First-principles data

crystal  symmetry  functional  volume by a learned potential, on a structure that it relaxed and DFT didn't [Å³ per atom]  formation energy by a learned potential, on a structure that it relaxed and DFT didn't [eV per atom]  energy above rivals by a learned potential, on a structure that it relaxed and DFT didn't [meV per atom]  experiment
monoclinic Li₅PO  C2/m  a learned potential, on a structure that the potential relaxed and DFT didn't  11.51  -1.320  39  -
tetragonal NbYO₄  P4/nbm  a learned potential, on a structure that the potential relaxed and DFT didn't  11.96  -3.473  21  NbYO4 (C2/c): volume 12.22 Å³/atom (diffraction)
cubic BiPtNa₂  F-43m  a learned potential, on a structure that the potential relaxed and DFT didn't  20.27  -0.213  145  -
tetragonal LiBH₄  I-4  a learned potential, on a structure that the potential relaxed and DFT didn't  8.21  -0.347  24  LiBH4 (Pnma): formation enthalpy -184 kJ/mol (298 K)
rhombohedral ZnCuS₂  R3m  a learned potential, on a structure that the potential relaxed and DFT didn't  18.29  -0.522  120  -
orthorhombic KH₃TeO₄  Pna2₁  a learned potential, on a structure that the potential relaxed and DFT didn't  13.43  -1.303  31  -
orthorhombic VTiSi₃Sb  Cmcm  a learned potential, on a structure that the potential relaxed and DFT didn't  15.19  -0.401  55  -
rhombohedral Nb₂Li₂N₃H  R-3m  a learned potential, on a structure that the potential relaxed and DFT didn't  10.07  -0.866  147  -
tetragonal VCu₂PN₄  I-4  a learned potential, on a structure that the potential relaxed and DFT didn't  10.26  -0.262  171  -
monoclinic Li₉BN₄  C2/m  a learned potential, on a structure that the potential relaxed and DFT didn't  11.34  -0.569  86  -
MnTaO3F  Pmn21  a learned potential, on a structure that the potential relaxed and DFT didn't  12.08  -2.907  31  -
tetragonal Co₂V₃Sb₃  I-4m2  a learned potential, on a structure that the potential relaxed and DFT didn't  17.64  -0.111  169  -
orthorhombic MoMgSr₂N₄  Pnma  a learned potential, on a structure that the potential relaxed and DFT didn't  15.06  -0.964  -28  -
hexagonal Li₂Sb  P6/mmm  a learned potential, on a structure that the potential relaxed and DFT didn't  18.70  -0.556  110  Li2Sb (P-62c): volume 19.83 Å³/atom (diffraction)
TiCuBeP2  P3m1  a learned potential, on a structure that the potential relaxed and DFT didn't  13.77  -0.517  121  -
hexagonal Ru₂BH  P6₃/mmc  a learned potential, on a structure that the potential relaxed and DFT didn't  8.90  -0.077  96  -
orthorhombic Li₃BO₃  Pnma  a learned potential, on a structure that the potential relaxed and DFT didn't  9.17  -2.504  35  Li3BO3 (P21/c): volume 8.74 Å³/atom (diffraction)